DFT results

formula & space group & system & method & remark & result & expt. \\
\hline
Pt1 Ta2 Te6 & C2/m, No. 12 & - & r²SCAN+rVV10 & - & energy above hull 31 meV/atom; cohesive energy 4.60 eV/atom; states at Fermi level 0.49 per eV per atom; unenhanced Sommerfeld coefficient 10.44 mJ/(mol K²); density 8.92 g/cm³; formation energy with spin-orbit coupling -0.393 eV/atom & - \\
As1 Ni1 Zr1 & Cmcm, No. 63 & +0.8% biaxial strain in the (001) plane & PBEsol+DMFT & - & electronic heat capacity coefficient γ 6.375 mJ/(mol K²) & - \\
melt-quenched amorphous silicon magnesium oxynitride (Mg/(Si+Mg) = 0.19, N/(N+O) = 0.09) & - & - & r²SCAN+rVV10 & a learned potential made the glass & vibrational entropy at 300 K 1.68 k_B per atom; zero-point energy 101 meV/atom & - \\
La8NiGa2 & C2/m & - & DFT (r2SCAN) & - & energy above hull 24 meV/atom; cohesive energy 4.11 eV/atom; states at Fermi level 0.81 per eV per atom; unenhanced Sommerfeld coefficient 20.9 mJ/(mol K²); density 6.65 g/cm³ & - \\
B4 Cr1 & Immm, No. 71 & - & PBEsol+DMFT & - & electronic heat capacity coefficient γ 1.285 mJ/(mol K²) & - \\
Mo2 V3 W6 & C2/m, No. 12 & - & DFT (r2SCAN) & - & energy above hull 14 meV/atom; cohesive energy 6.73 eV/atom; states at Fermi level 0.42 per eV per atom; unenhanced Sommerfeld coefficient 10.9 mJ/(mol K²); density 14.45 g/cm³; formation energy with spin-orbit coupling -0.077 eV/atom & - \\
Ga1 Ir1 Mn1 & Pnma, No. 62 & - & DFT (r2SCAN) & - & energy above hull 0.0 meV/atom; cohesive energy 4.87 eV/atom; states at Fermi level 0.33 per eV per atom; unenhanced Sommerfeld coefficient 2.31 mJ/(mol K²); density 12.41 g/cm³; formation energy with spin-orbit coupling -0.460 eV/atom & - \\
Fe7 O48 P12 W1 & P1, No. 1 & - & r²SCAN+U & - & energy above hull 136 meV/atom; states at Fermi level 0.19 per eV per atom; unenhanced Sommerfeld coefficient 30.6 mJ/(mol K²); density 3.28 g/cm³; states at Fermi level with spin-orbit coupling 0.19 per eV per atom & - \\
Cs2 Ga1 Sb2 & Pnma, No. 62 & - & r²SCAN+rVV10 & - & isochoric heat capacity (50 K) 79.5 J/(mol K); isochoric heat capacity (100 K) 105.5 J/(mol K); isochoric heat capacity (200 K) 118.5 J/(mol K); isochoric heat capacity (298 K) 122.0 J/(mol K); isochoric heat capacity (600 K) 124.0 J/(mol K); isochoric heat capacity (1000 K) 124.5 J/(mol K) & - \\
Al2 As1 Sb1 & Pmm2, No. 25 & - & DFT (PBEsol) & - & lowest optical phonon at the zone centre (negative if imaginary) 50.65 cm⁻¹; mean linear thermal expansion coefficient at 300 K 3.495 10⁻⁶/K; mean Grüneisen parameter at 300 K 0.447; heat capacity at constant pressure at 300 K 90.00 J/(mol K); entropy at 298.15 K 124.16 J/(mol K) & - \\
B2 Co1 Ga1 O6 & R-3, No. 148 & - & r²SCAN+U & - & vibrational entropy (50 K) 2 J/(mol K); vibrational entropy (100 K) 15 J/(mol K); vibrational entropy (200 K) 61 J/(mol K); vibrational entropy (298 K) 110 J/(mol K); vibrational entropy (600 K) 235 J/(mol K); vibrational entropy (1000 K) 348 J/(mol K) & - \\
Ag10 Ga1 In6 & P-31m, No. 162 & - & DFT (r2SCAN) & - & energy above hull 88 meV/atom; cohesive energy 2.67 eV/atom; states at Fermi level 0.27 per eV per atom; unenhanced Sommerfeld coefficient 11.1 mJ/(mol K²); density 9.06 g/cm³ & - \\
C1 N3 O2 Sc6 & C2/m, No. 12 & - & DFT (r2SCAN) & - & energy above hull 0.0 meV/atom; cohesive energy 6.72 eV/atom; states at Fermi level 0.14 per eV per atom; unenhanced Sommerfeld coefficient 4.0 mJ/(mol K²); density 4.30 g/cm³ & - \\
O6 Pb1 Ra1 Si2 & Cmcm, No. 63 & - & DFT (r2SCAN) & - & isochoric heat capacity (50 K) 51 J/(mol K); isochoric heat capacity (100 K) 91 J/(mol K); isochoric heat capacity (200 K) 145 J/(mol K); isochoric heat capacity (298 K) 177 J/(mol K); isochoric heat capacity (600 K) 222 J/(mol K); isochoric heat capacity (1000 K) 238 J/(mol K) & - \\
Al1 Cu1 Pd3 & Cmcm, No. 63 & - & DFT (r2SCAN) & - & energy above hull 3 meV/atom; cohesive energy 4.52 eV/atom; states at Fermi level 0.27 per eV per atom; unenhanced Sommerfeld coefficient 3.15 mJ/(mol K²); density 9.84 g/cm³ & - \\
Os3 U1 & Pm-3m, No. 221 & - & DFT (r2SCAN) & - & energy above hull 0.0 meV/atom; cohesive energy 7.63 eV/atom; states at Fermi level 0.68 per eV per atom; unenhanced Sommerfeld coefficient 6.40 mJ/(mol K²); density 20.9 g/cm³; formation energy with spin-orbit coupling -0.236 eV/atom & - \\
BaRuGa6 & P4/mmm & - & PBEsol+DMFT & - & electronic heat capacity coefficient γ 8.888 mJ/(mol K²) & - \\
CaNi3PtB & P6/mmm & - & DFT (r2SCAN) & - & energy above hull 47 meV/atom; cohesive energy 5.11 eV/atom; states at Fermi level 0.38 per eV per atom; unenhanced Sommerfeld coefficient 5.40 mJ/(mol K²); density 8.92 g/cm³; formation energy with spin-orbit coupling -0.451 eV/atom & - \\
Hf3TiFe2 & Amm2 & on the lattice of Hf3TiRu2 & PBEsol+DMFT & - & electronic heat capacity coefficient γ 29.778 mJ/(mol K²) & - \\
CaTiSiO5 & C2/c & - & DFT (r2SCAN) & - & isochoric heat capacity (50 K) 15.2 J/(mol K); isochoric heat capacity (100 K) 50.4 J/(mol K); isochoric heat capacity (200 K) 106.4 J/(mol K); isochoric heat capacity (298 K) 139.2 J/(mol K); isochoric heat capacity (600 K) 178.4 J/(mol K); isochoric heat capacity (1000 K) 191.2 J/(mol K) & CaTiSiO5 (P21/c): heat capacity 139 J/(mol K) (powder, 300 K, DSC) \\
In1 Pd1 Ru1 Sc1 & F-43m, No. 216 & - & DFT (r2SCAN) & - & energy above hull 0.0 meV/atom; cohesive energy 4.85 eV/atom; states at Fermi level 0.28 per eV per atom; unenhanced Sommerfeld coefficient 2.64 mJ/(mol K²); density 9.12 g/cm³ & - \\
Bi1 Ca1 Zr1 & I4/mmm, No. 139 & - & r²SCAN+rVV10 & - & energy above hull 61 meV/atom; cohesive energy 4.26 eV/atom; states at Fermi level 0.76 per eV per atom; unenhanced Sommerfeld coefficient 5.34 mJ/(mol K²); density 6.80 g/cm³; formation energy with spin-orbit coupling -0.652 eV/atom & - \\
WRuB4 & P-6m2 & - & PBEsol+DMFT & - & electronic heat capacity coefficient γ 4.704 mJ/(mol K²) & - \\
Ge1 Li1 O5 Ta1 & P21/c, No. 14 & - & DFT (r2SCAN) & - & vibrational entropy (50 K) 9.6 J/(mol K); vibrational entropy (100 K) 36.0 J/(mol K); vibrational entropy (200 K) 95.2 J/(mol K); vibrational entropy (298 K) 147.2 J/(mol K); vibrational entropy (600 K) 263.2 J/(mol K); vibrational entropy (1000 K) 359.2 J/(mol K) & - \\
In7 Te10 & R32, No. 155 & - & r²SCAN+rVV10 & - & vibrational entropy (50 K) 180 J/(mol K); vibrational entropy (100 K) 379 J/(mol K); vibrational entropy (200 K) 639 J/(mol K); vibrational entropy (298 K) 802 J/(mol K); vibrational entropy (600 K) 1095 J/(mol K); vibrational entropy (1000 K) 1311 J/(mol K) & - \\
Cu1 La2 O6 Rh1 & R-3, No. 148 & - & DFT (r2SCAN) & - & isochoric heat capacity (50 K) 42 J/(mol K); isochoric heat capacity (100 K) 100 J/(mol K); isochoric heat capacity (200 K) 173 J/(mol K); isochoric heat capacity (298 K) 207 J/(mol K); isochoric heat capacity (600 K) 237 J/(mol K); isochoric heat capacity (1000 K) 245 J/(mol K) & - \\
Cu2 Hf1 Li2 Te4 & C2/m, No. 12 & - & r²SCAN+rVV10 & - & energy above hull 66 meV/atom; cohesive energy 3.83 eV/atom; states at Fermi level 0.10 per eV per atom; unenhanced Sommerfeld coefficient 2.16 mJ/(mol K²); density 6.52 g/cm³; formation energy with spin-orbit coupling -0.684 eV/atom & - \\
As1 C1 Nb1 Ta1 & P63mc, No. 186 & - & DFT (r2SCAN) & - & energy above hull 25 meV/atom; cohesive energy 6.93 eV/atom; states at Fermi level 0.31 per eV per atom; unenhanced Sommerfeld coefficient 2.92 mJ/(mol K²); density 10.48 g/cm³; formation energy with spin-orbit coupling -0.712 eV/atom & - \\
melt-quenched amorphous Si-N-H (14 at.% N and 7 at.% H, balance Si, density 2.344 g/cm³) & - & - & r²SCAN+rVV10 & a learned potential made the glass & vibrational entropy at 300 K 2.10 k_B per atom; zero-point energy 79.4 meV/atom & - \\
Al1 Sc1 Zn1 Zr1 & P4mm, No. 99 & - & DFT (r2SCAN) & - & energy above hull 52 meV/atom; cohesive energy 4.12 eV/atom; states at Fermi level 0.30 per eV per atom; unenhanced Sommerfeld coefficient 2.84 mJ/(mol K²); density 5.06 g/cm³ & - \\
MnPtCu4 & C2/m & - & DFT (r2SCAN) & - & energy above hull 95 meV/atom; cohesive energy 4.24 eV/atom; states at Fermi level 0.34 per eV per atom; unenhanced Sommerfeld coefficient 4.80 mJ/(mol K²); density 10.97 g/cm³; formation energy with spin-orbit coupling -0.151 eV/atom & - \\
Fe2 K1 Se3 & Cmcm, No. 63 & - & PBEsol+DMFT & - & electronic heat capacity coefficient γ 22.842 mJ/(mol K²) & - \\